First-principles data

According to r2SCAN meta-GGA, trigonal K$_3$V$_5$O$_{14}$ in P31m, no. 157 has a conduction-band Fröhlich electron–phonon coupling constant of 4.62, a stabilisation energy of the electron polaron of 303 meV and an averaged LO-phonon energy E$_{LO}$ of 66 meV.
At the r2SCAN+rVV10 level, Fd$\bar{3}$m LaRu$_2$(111) with a P6$_3$/mmc Hf(0001) overlayer shows a separation work of 2.99 J/m2, a minimum interfacial distance of 2.53 Å and a work function difference (Hf minus LaRu$_2$) of 1.87 eV.
According to r2SCAN meta-GGA, cubic Rh in Fm$\bar{3}$m, no. 225 has a V/N of 13.7 Å³ per atom. In experiments on Rh (Fm-3m), the volume is 13.75 Å³/atom (diffraction).
At the r2SCAN+rVV10 level, glassy Si$_{46}$C$_{54}$ (mass density 2.310 g cm⁻³) (remark: a learned potential made the glass) shows a pressure of -9.9 GPa.
At the r2SCAN meta-GGA level, trigonal Zn$_{35}$CrO$_{36}$ in P3m1, no. 156 shows a V/N of 11.8 Å³ per atom.
At the r2SCAN meta-GGA level, rhombohedral MnSc$_7$Cl$_{12}$ in R$\bar{3}$, no. 148 shows a nearest-neighbour bond length d(Mn–Sc) of 2.39 Å and a nearest-neighbour bond length d(Sc–Cl) of 2.52 Å.
At the r2SCAN meta-GGA level, Dy3NiAlS7 in P63 (remark: 4f levels left out; 4f moments left out) shows a band gap pressure coefficient of -25.9 meV/GPa, a calculated band gap volume deformation potential of 1.80 eV, a calculated V(∂E$_g$^dir/∂V) of 1.41 eV, a normalized volume derivative of the magnetic moment, (V/M)(dM/dV) of 0.11 and an incompressibility K of 69.7 GPa.
At the HSE06 with spin–orbit coupling level, n-type carriers in tetragonal ordered Mg$_{0.5}$Cd$_{0.5}$SiAs$_2$ in I$\bar{4}$, no. 82 shows a S (300 K, doping 1e+18 cm⁻³) of -373 uV/K, a S (300 K, doping 1e+19 cm⁻³) of -187 uV/K, a S (300 K, doping 1e+20 cm⁻³) of -75 uV/K and a S (300 K, doping 1e+21 cm⁻³) of -38 uV/K.
At the r2SCAN+rVV10 level, triclinic C$_{13}$H$_{18}$N$_4$O$_2$ in P$\bar{1}$, no. 2 shows an energy above hull (E$_{hull}$) of 189 meV per atom, an E$_{coh}$ of 4.68 eV atom⁻¹ and a ρ of 1.40 g/cm^3.
According to r2SCAN meta-GGA, the (1 0 1) facet of orthorhombic Y$_2$Pt$_4$Ga$_3$ in Cmce, no. 64 has a WF of 4.27 eV.
At the WC level, a neutral vacancy on the oxygen sublattice in zircon-type ScAsO$_4$ in I4$_1$/amd, no. 141 (36-atom supercell, referenced to the pure elements) (remark: doubtful: it includes the strain energy of another functional's geometry) shows a formation enthalpy of 2.06 eV.
At the r2SCAN meta-GGA level, monoclinic Ac$_5$Bi$_2$O$_{10}$Cl in C2/m, no. 12 shows an average QTAIM atomic volume of Bi of 21.6 Å³, an average QTAIM atomic volume of Ac of 22.9 Å³, an average QTAIM atomic volume of O of 16.3 Å³ and an average QTAIM atomic volume of Cl of 31.4 Å³.